## La2PtPd2 in Immm, (010) surface, 13.3 Å film
vdW-DF3-opt2 results
density of states within about 0.2 eV of the Fermi level: 0.757 states/eV per atom

## Ta5As2P3 in P-6m2, aluminum atom occupying an arsenic lattice site, 1 of 6 replaced
r2SCAN results
density of states within about 0.4 eV of the Fermi level: 0.299 states/eV per atom

## strontium palladium arsenide SrPdAs in P63/mmc
r2SCAN results
elastic constant (C11): 141 GPa
elastic constant (C12): 83.5 GPa
elastic constant (C13): 34.3 GPa
elastic constant (C33): 90.7 GPa
elastic constant (C44): 28.0 GPa

## palladium platinum bismuth antimonide PdPt7Bi2Sb2 in I4/mmm
r2SCAN results
resistivity times mean free path along worst axis: 33.7 ×10⁻¹⁶ Ω m²

## Co2Al9 intermetallic in P21/c, (011)-oriented surface, without spin polarization
r2SCAN results
surface energy: 1.52 J/m²

## Sr3Ba3Sb2N2 in P63/mmc, antimony-on-nitrogen antisite defect
r2SCAN+rVV10 with HSE06 band edges results
remark: further charges may be stable
zero phonon line (electron capture at charge +2): 0.97 eV
classical barrier to nonradiative capture (electron capture at charge +2): 0.00 eV

## palladium cadmium phosphide Pd5CdP in P4/mmm
r2SCAN results
resistivity from phonons at 300 K (in the basal plane): 10.80 μΩ cm
resistivity from phonons at 300 K (along c): 9.443 μΩ cm
electron-phonon coupling constant λ: 0.186
electrons' mean free path at 300 K: 16.62 nm

## Ag5Zn2 intermetallic in I4/mmm
HSE06 results
volume: 16.8 Å³ per atom

## cesium rubidium europium fluoride Cs2RbEuF6 in P21/c, 151Eu Mössbauer spectroscopy
r2SCAN results
isomer shift against EuF3 (Eu): 2.3 mm/s

## Ba2Pd2Zn intermetallic in C2/c
r2SCAN results
elastic constant (C44): 18.0 GPa
elastic constant (C55): 21.4 GPa
elastic constant (C66): 13.5 GPa
elastic constant (C15): -2.6 GPa
elastic constant (C25): 4.5 GPa
elastic constant (C35): -1.3 GPa

## calcium palladium oxide Ca2PdO4 in Pbam, lanthanum atom occupying a calcium lattice site, at the chemical potentials of the host's decomposition phases
r2SCAN with HSE06 band edges results
remark: further charges may be stable
formation energy with Fermi level at valence band top (charge 0): 0.98 eV

## barium strontium rhenium oxide Ba2SrReO6 in R-3
r2SCAN results
electron density of states mass: 4.1 m_e
effective density of conduction states at 300 K: 2.1e+20 per cm³
distance to the next conduction band of its spin: 0.00 eV
distance to the conduction bottom of the other spin: 0.11 eV
hole mass: 2.8 m_e
hole density of states mass: 8.0 m_e

## Mg30CrTiO32 in P4/mmm
r2SCAN+U results
electron density of states mass: 7.9 m_e
effective density of conduction states at 300 K: 5.6e+20 per cm³
distance to the next conduction band of its spin: 0.16 eV
distance to the conduction bottom of the other spin: 0.16 eV
hole density of states mass: 20 m_e
effective density of valence states at 300 K: 2.2e+21 per cm³

## ZrTiV3Co in R3m
r2SCAN+rVV10 results
volume: 14.8 Å³ per atom

## Mg2GeSe4 in Pnma, Se on Ge's site
HSE06 results
transition level above valence band (+2/+1): 0.19 eV
transition level below conduction band (+2/+1): 2.24 eV
transition level above valence band (+1/0): 0.72 eV
transition level below conduction band (+1/0): 1.71 eV
transition level above valence band (0/-1): 1.66 eV
transition level below conduction band (0/-1): 0.76 eV

## MgGa5 intermetallic in Cmmm
r2SCAN results
mean Bader basin volume (Mg): 6.5 Å³
mean Bader basin volume (Ga): 20.2 Å³

## gadolinium telluride Gd2Te3 in Pnma
r2SCAN+rVV10 results
nearest neighbours (Gd–Te): 3.12 Å

## rubidium lithium niobium oxide RbLi6NbO6 in R-3m
r2SCAN results
distance to the next valence band: 0.14 eV

## HfMnAu4 intermetallic in P4/mmm, pressure: 16 GPa
r2SCAN results
lowest optical phonon at the zone centre (negative if imaginary): 68.54 cm⁻¹

## PbSe1−xSx (x = 0.889) in Fm-3m, random substitutional alloy
HSE06 results
theoretical gap bowing: 0.00 eV

## magnesium iridium boride MgIr3B2 in P6/mmm
r2SCAN results
states at Fermi level with spin-orbit coupling: 0.15 per eV per atom
cohesive energy with spin-orbit coupling: 5.95 eV/atom

## chromium vanadium sulfide CrV2S4 in C2/m
GW (G0W0@HSE06) results
theoretical band gap: 0.99 eV

## Ga3AlO6 in P-1
r2SCAN results
field gradient Vzz (Al): 0.73 ×10²¹ V/m²
field gradient's asymmetry (Al): 0.27
quadrupole coupling size (Al): 2.60 MHz
highest NQR line (Al): 0.768 MHz

## copper cadmium indium sulfide CuCd2InS4 in I-42m
r2SCAN results
percent change of axes for 1 percent of volume (a): 0.36
percent change of axes for 1 percent of volume (c): 0.27

## Cu2YLaO2Te2 in P4mm
r2SCAN results
hole mass (in the ab plane): 0.41 m_e
hole mass (along c): 2.2 m_e

## zinc-blende MgSe in F-43m
r2SCAN+rVV10 results
formation energy: -1.45 eV per atom
experiment: MgSe (rocksalt, Fm-3m): formation enthalpy = -272.3 kJ/mol (298 K)

## NiSn2F6 in P-3
r2SCAN+U+rVV10 results
distance to the next valence band of its spin: 0.04 eV

## scandium tin sulfide Sc2SnS4 in C2/m
r2SCAN results
mean distance from S to its 4 nearest neighbours: 2.673 Å

## radium lanthanum iridium oxide Ra4LaIr3O12 in C2/m
r2SCAN results
energy above hull: 0.0 meV/atom
cohesive energy: 5.41 eV/atom
density: 9.50 g/cm³
formation energy with spin-orbit coupling: -2.160 eV/atom

## MnFe4Co2Pt intermetallic in I4/mmm, constrained to the MnFe4Co2Ni lattice
PBEsol results
mean distance to the nearest neighbour: 2.428 Å
mean distance from the Pt site to its 8 nearest neighbours: 2.428 Å

## Y3Au3Bi4 intermetallic in I-43d, samarium atom occupying an yttrium lattice site, Δμ at the growth limit of lowest defect ΔH_f
r2SCAN+rVV10 with HSE06 band edges results
formation energy with Fermi level at valence band top (charge 0): 0.06 eV

## brunogeierite (Fe2GeO4)
B3LYP results
spin moment of Fe: 3.48 μB
experiment: ordered moment = 4.05 μB (for Fe, 1.8 K, neutron powder diffraction)